DFT results

When Cs4AgAuF (space group P21/m) is calculated with r2SCAN, the DOS at E<sub>F</sub> with SOC is 0.68 per eV per atom.
We ran r²SCAN+rVV10 with HSE06 band edges on the LaCuOS (001) [P4/nmm]/SiC (110) [F-43m] heterojunction and found that its band offset VBM(LaCuOS) − VBM(SiC) is 0.27 eV and its band offset CBM(LaCuOS) − CBM(SiC) is 0.90 eV.
We ran r²SCAN with HSE06 band edges on amorphous HfO<sub>2</sub> covered by IrTi (remark: a learned potential made the glass; doubtful) and found that its barrier height Φ<sub>Bp</sub> is 3.988 eV.
We ran r2SCAN on Pd<sub>3</sub>BiAs (space group #71) and found that its PDOS(E<sub>F</sub>) of palladium 4d orbitals per eV per atom of Pd is 0.30, its PDOS(E<sub>F</sub>) of bismuth 6s orbitals per eV per atom of Bi is 0.064, its PDOS(E<sub>F</sub>) of bismuth 6p orbitals per eV per atom of Bi is 0.55, its PDOS(E<sub>F</sub>) of arsenic 4s orbitals per eV per atom of As is 0.088 and its PDOS(E<sub>F</sub>) of arsenic 4p orbitals per eV per atom of As is 0.51.
We ran r²SCAN+rVV10 on Co<sub>4</sub>S<sub>3</sub>OCl<sub>4</sub> (space group #156) (fixed Ir<sub>4</sub>S<sub>3</sub>OCl<sub>4</sub> cell) (remark: doubtful; without LO-TO splitting) and found that its top zone-centre optical mode is 379 cm^-1.
When amorphous titanium niobium oxide (Nb/(Ti+Nb) = 0.12) is calculated with r²SCAN+rVV10 (remark: a learned potential made the glass; this method failed its lab check; its conductivities tend to be low), the 100 K thermal conductivity by the Allen-Feldman (AF) method is 0.518 W/m·K, the 150 K thermal conductivity by the Allen-Feldman (AF) method is 0.755 W/m·K, the 200 K thermal conductivity by the Allen-Feldman (AF) method is 0.926 W/m·K, the 250 K thermal conductivity by the Allen-Feldman (AF) method is 1.05 W/m·K, the 400 K thermal conductivity by the Allen-Feldman (AF) method is 1.25 W/m·K and the 500 K thermal conductivity by the Allen-Feldman (AF) method is 1.32 W/m·K.
We ran r2SCAN on CoZnSn (space group #11) and found that its magnetic polarization J is 0.29 T and its spin polarization ratio at the Fermi level is -18 %.
We ran PBEsol on NbCuNi (space group #28) (superlattice, 2/2 stacking) and found that its average nearest-neighbor distance around Ni (CN = 6) is 2.393 Å.
We ran r²SCAN+rVV10 on C12H8Cl2FeN4 (space group P21/c) and found that its energy above the hull (EAH) is 283 meV atom⁻¹, its cohesive energy (E<sub>coh</sub>) is 5.16 eV/atom and its calculated density is 1.81 g/cm3.
We ran PET-OMAD-S (machine-learned potential) on TiNb<sub>7</sub>(100) surface (space group #139) (11.5 Å thick) and found that its surface energy per unit area is 2.03 J/m^2.
When Ca2CrReO6 (space group P21/c) is calculated with r²SCAN+U, the elastic constant C<sub>11</sub> is 282 GPa, the elastic constant C<sub>12</sub> is 163 GPa, the elastic constant C<sub>13</sub> is 110 GPa, the elastic constant C<sub>22</sub> is 290 GPa, the elastic constant C<sub>23</sub> is 109 GPa and the elastic constant C<sub>33</sub> is 360 GPa.
When C<sub>10</sub>H<sub>10</sub>N<sub>4</sub> (space group #2) is calculated with r²SCAN + SOC, the spin splitting of the valence band is 0.00 meV, the valence-band spin-splitting constant is 0.00 eV Å, the SOC-induced conduction-band spin splitting is 0.00 meV and the spin-splitting strength α in the conduction band is 0.00 eV Å.
We ran r²SCAN+rVV10 on Tl<sub>2</sub>Sc<sub>2</sub>SnSe<sub>6</sub> (space group #12) and found that its cell volume per atom is 27.8 Å³/atom.
We ran r2SCAN on BaPd<sub>2</sub>Sb<sub>2</sub> (space group #129) and found that its imaginary part of the interband dielectric function at 0.5 eV is 67, its imaginary part of the interband dielectric function at 0.75 eV is 35, its imaginary part of the interband dielectric function at 1 eV is 30, its imaginary part of the interband dielectric function at 1.25 eV is 18, its imaginary part of the interband dielectric function at 1.5 eV is 11 and its imaginary part of the interband dielectric function at 2 eV is 7.4.
When electrons in CdAl4As4Se (space group R3m) is calculated with r²SCAN + SOC, the S (900 K, doping 1e+18 cm⁻³) is -622 μV/K, the S (900 K, doping 1e+19 cm⁻³) is -425 μV/K, the S (900 K, doping 1e+20 cm⁻³) is -233 μV/K and the S (900 K, doping 1e+21 cm⁻³) is -84 μV/K.
We ran r2SCAN on FeRhCoSi (space group #216) (-2% strain applied along the [001] axis) and found that its cell volume per atom is 12.1 Å³/atom.
We ran r2SCAN on SrPdZnSn2 (space group P4/nmm) and found that its Re(ε) at 633 nm is -4.9 and its imaginary part of the dielectric constant at a wavelength of 633 nm is 12.
We ran r²SCAN+rVV10 shifted to the HSE06 gap on SrCa<sub>2</sub>P<sub>2</sub> (space group #164) and found that its computed excess of the optical onset over the energy gap is 0.42 eV, its threshold energy for direct absorption of 10 per micrometer is 3.05 eV, its direct absorption coefficient at 589 nm is 0.00 per μm and its ideal PCE at 0.5 μm absorber thickness (direct transitions only) is 6.6 %.
When RhHf<sub>2</sub>N<sub>2</sub> (space group #139) is calculated with PBEsol + SOC, the maximum phonon energy is 84 meV.
When AcAlSeO<sub>6</sub> (space group #149) is calculated with HSE06, the computed bandgap energy is 4.57 eV.
We ran r2SCAN on Na<sub>3</sub>NbO<sub>4</sub> (space group #12) (temp. 300 K) and found that its frequency at 50% cumulative lattice thermal conductivity for 100 nm grains is 71 cm^-1 and its frequency at 90% cumulative lattice thermal conductivity for 100 nm grains is 282 cm^-1.
We ran r2SCAN on dolomite CaMgC2O6 (space group R-3) (+1.5% uniaxial strain along [0001]) and found that its lowest q = 0 optical phonon frequency ν<sub>opt</sub> (minus sign if imaginary) is 150.4 cm^-1, its average lattice thermal conductivity at 300 K is 7.410 W/m·K, its κ<sub>L</sub> perpendicular to c at 300 K is 7.861 W/m·K, its lattice thermal conductivity κ<sub>L</sub> along c at 300 K is 6.509 W/m·K and its mean phonon thermal conductivity κ<sub>ph</sub> at 300 K, excluding phonon-isotope scattering is 7.460 W/m·K. As measured, CaMgC2O6 (R-3) has a thermal conductivity of 5.1 W/(m K) (polycrystal, 308 K, measured on a machined disk). As measured, unstrained CaMgC2O6 (dolomite, R-3) has a thermal conductivity of 4.7 W/(m K) (single crystal, in the basal plane, 298 K) and a thermal conductivity of 4.3 W/(m K) (single crystal, along c, 298 K).
When a-BiZrBaO<sub>x</sub> (Bi:Zr:Ba = 61:31:8) is calculated with r²SCAN+rVV10 (remark: a learned potential made the glass; the cells have voids), the mass density (ρ) is 7.13 g/cm3.
We ran r2SCAN on Mg<sub>4</sub>PdAu<sub>3</sub>(10-11) surface (space group #166) (a half layer of Au termination above Mg, Au, Mg and Pd) and found that its surface energy per unit area is 1.19 J/m^2.